Simulation summary

MgAg2Ga intermetallic (P6_3/mmc)
functional: r2SCAN meta-GGA
field gradient Vzz (Ga): 11.4 ×10²¹ V/m²
field gradient's asymmetry (Ga): 0.00
quadrupole coupling size (Ga): 47.0 MHz
highest NQR line (Ga): 23.5 MHz

LaY2Ga intermetallic (P4/mmm)
functional: r2SCAN meta-GGA
field gradient Vzz (Ga): -3.89 ×10²¹ V/m²
field gradient's asymmetry (Ga): 0.00
quadrupole coupling size (Ga): 16.1 MHz
highest NQR line (Ga): 8.04 MHz

Cr3RuRh4 intermetallic (I4/mmm)
functional: r2SCAN meta-GGA
field gradient Vzz (Ru): -1.41 ×10²¹ V/m²
field gradient's asymmetry (Ru): 0.00
quadrupole coupling size (Ru): 15.7 MHz
highest NQR line (Ru): 4.71 MHz
field gradient Vzz (Rh): -1.74 ×10²¹ V/m²
field gradient's asymmetry (Rh): 0.56

Sr3YCoO6 (strontium yttrium cobalt oxide) (R-3c)
functional: r2SCAN+U
field gradient Vzz (Sr): -6.19 ×10²¹ V/m²
field gradient's asymmetry (Sr): 0.98
quadrupole coupling size (Sr): 45.6 MHz
highest NQR line (Sr): 6.97 MHz
field gradient Vzz (Y): -19.7 ×10²¹ V/m²
field gradient's asymmetry (Y): 0.00

MnS3O9 (Cc)
functional: r2SCAN+U
field gradient Vzz (Mn): 7.43 ×10²¹ V/m²
field gradient's asymmetry (Mn): 0.14
quadrupole coupling size (Mn): 59.3 MHz
highest NQR line (Mn): 17.7 MHz

Ba4MnRuO8 (barium manganese ruthenium oxide) (Cmmm)
functional: r2SCAN+U
field gradient Vzz (Mn): 0.81 ×10²¹ V/m²
field gradient's asymmetry (Mn): 0.01
quadrupole coupling size (Mn): 6.46 MHz
highest NQR line (Mn): 1.94 MHz
field gradient Vzz (Ru): -1.11 ×10²¹ V/m²
field gradient's asymmetry (Ru): 0.08

LaCuSi2 (lanthanum copper silicide) (Cmcm)
functional: r2SCAN meta-GGA
field gradient Vzz (La): -3.90 ×10²¹ V/m²
field gradient's asymmetry (La): 0.50
quadrupole coupling size (La): 19.4 MHz
highest NQR line (La): 4.05 MHz
field gradient Vzz (Cu): 0.37 ×10²¹ V/m²
field gradient's asymmetry (Cu): 0.62

AgUVO6 (silver uranium vanadium oxide) (P2_1/c)
functional: r2SCAN meta-GGA
field gradient Vzz (Ag): -7.13 ×10²¹ V/m²
field gradient's asymmetry (Ag): 0.76
field gradient Vzz (U): 83.3 ×10²¹ V/m²
field gradient's asymmetry (U): 0.35
field gradient Vzz (V): 1.37 ×10²¹ V/m²
field gradient's asymmetry (V): 0.21

SiO2 (I-42d)
functional: r2SCAN meta-GGA
field gradient Vzz (Si): -0.058 ×10²¹ V/m²
field gradient's asymmetry (Si): 0.00
field gradient Vzz (O): 9.10 ×10²¹ V/m²
field gradient's asymmetry (O): 0.17
quadrupole coupling size (O): 5.63 MHz
highest NQR line (O): 1.68 MHz
experiment: SiO2 (P41212): field gradient asymmetry 0.125 (for O), quadrupole coupling 5.3 MHz (for O, for ¹⁷O)

Zr8Rh3Ag intermetallic (P4/mmm)
functional: r2SCAN meta-GGA
field gradient Vzz (Ag): -5.85 ×10²¹ V/m²
field gradient's asymmetry (Ag): 0.00

Sr2Ga7Ge (strontium gallium germanide) (P-4m2)
functional: r2SCAN meta-GGA
field gradient Vzz (Sr): 1.30 ×10²¹ V/m²
field gradient's asymmetry (Sr): 0.47
quadrupole coupling size (Sr): 9.56 MHz
highest NQR line (Sr): 1.56 MHz
field gradient Vzz (Ge): -9.86 ×10²¹ V/m²
field gradient's asymmetry (Ge): 0.00

LaCu2Zn intermetallic (P6_3/mmc)
functional: r2SCAN meta-GGA
field gradient Vzz (La): -4.97 ×10²¹ V/m²
field gradient's asymmetry (La): 0.00
quadrupole coupling size (La): 24.7 MHz
highest NQR line (La): 5.30 MHz
field gradient Vzz (Cu): 7.57 ×10²¹ V/m²
field gradient's asymmetry (Cu): 0.00

NiRh2Zn intermetallic (P4/mmm)
functional: r2SCAN meta-GGA
field gradient Vzz (Ni): 0.83 ×10²¹ V/m²
field gradient's asymmetry (Ni): 0.00
quadrupole coupling size (Ni): 3.27 MHz
highest NQR line (Ni): 1.63 MHz
field gradient Vzz (Rh): -3.10 ×10²¹ V/m²
field gradient's asymmetry (Rh): 0.83

La4RuCu (C2/c)
functional: r2SCAN meta-GGA
field gradient Vzz (Ru): -23.2 ×10²¹ V/m²
field gradient's asymmetry (Ru): 0.30
quadrupole coupling size (Ru): 259 MHz
highest NQR line (Ru): 76.3 MHz
field gradient Vzz (Cu): 1.67 ×10²¹ V/m²
field gradient's asymmetry (Cu): 0.77

LaPd3Zn9 intermetallic (C2/m)
functional: r2SCAN meta-GGA
field gradient Vzz (La): 10.0 ×10²¹ V/m²
field gradient's asymmetry (La): 0.41
quadrupole coupling size (La): 50.0 MHz
highest NQR line (La): 10.5 MHz

RbLuGeS3 (P2_1/m)
functional: r2SCAN+rVV10
field gradient Vzz (Rb): -4.51 ×10²¹ V/m²
field gradient's asymmetry (Rb): 0.49
quadrupole coupling size (Rb): 14.6 MHz
highest NQR line (Rb): 7.56 MHz
field gradient Vzz (Lu): 2.18 ×10²¹ V/m²
field gradient's asymmetry (Lu): 0.47

BaAu11Sn (C2/m)
functional: r2SCAN meta-GGA
field gradient Vzz (Ba): -3.12 ×10²¹ V/m²
field gradient's asymmetry (Ba): 0.01
quadrupole coupling size (Ba): 17.8 MHz
highest NQR line (Ba): 8.91 MHz
field gradient Vzz (Sn): -14.3 ×10²¹ V/m²
field gradient's asymmetry (Sn): 0.66

Y2Co2In intermetallic (C2/c)
functional: r2SCAN meta-GGA
field gradient Vzz (In): -5.34 ×10²¹ V/m²
field gradient's asymmetry (In): 0.51
quadrupole coupling size (In): 99.6 MHz
highest NQR line (In): 16.2 MHz

Cs2ThW3O12 (R-3m)
functional: r2SCAN meta-GGA
field gradient Vzz (Cs): -1.45 ×10²¹ V/m²
field gradient's asymmetry (Cs): 0.00
quadrupole coupling size (Cs): 0.120 MHz
highest NQR line (Cs): 0.026 MHz
field gradient Vzz (Th): 0.85 ×10²¹ V/m²
field gradient's asymmetry (Th): 0.00

NaMnBr3 (sodium manganese bromide) (R-3)
functional: r2SCAN+U+rVV10
field gradient Vzz (Na): 0.00 ×10²¹ V/m²
field gradient Vzz (Mn): 0.128 ×10²¹ V/m²
field gradient's asymmetry (Mn): 0.00
quadrupole coupling size (Mn): 1.02 MHz
highest NQR line (Mn): 0.307 MHz
field gradient Vzz (Br): -13.2 ×10²¹ V/m²

V2RhPt5 intermetallic (Pbam)
functional: r2SCAN meta-GGA
field gradient Vzz (V): -1.16 ×10²¹ V/m²
field gradient's asymmetry (V): 0.43
quadrupole coupling size (V): 1.46 MHz
highest NQR line (V): 0.306 MHz
field gradient Vzz (Rh): -3.26 ×10²¹ V/m²
field gradient's asymmetry (Rh): 0.07

GaSnBr5 (gallium tin bromide) (Cc)
functional: r2SCAN+rVV10
field gradient Vzz (Ga): -2.66 ×10²¹ V/m²
field gradient's asymmetry (Ga): 0.99
quadrupole coupling size (Ga): 11.0 MHz
highest NQR line (Ga): 6.32 MHz
field gradient Vzz (Sn): -27.5 ×10²¹ V/m²
field gradient's asymmetry (Sn): 0.11

Sc3Ag4Ga2 intermetallic (C2/m)
functional: r2SCAN meta-GGA
field gradient Vzz (Ga): 11.4 ×10²¹ V/m²
field gradient's asymmetry (Ga): 0.05
quadrupole coupling size (Ga): 47.2 MHz
highest NQR line (Ga): 23.6 MHz

RhCu4Zn5 intermetallic (P4/mmm)
functional: r2SCAN meta-GGA
field gradient Vzz (Rh): 2.23 ×10²¹ V/m²
field gradient's asymmetry (Rh): 0.00